{"formula": "C16H6F4N2O2", "sg": "P2_1/c", "case": "at 6 GPa", "xc": "optPBE-vdW", "volume [Å³/atom]": 9, "experiment": "C16H6F4N2O2 (P21/c) at ambient pressure: volume = 10.29 Å³/atom (100 K, diffraction)"}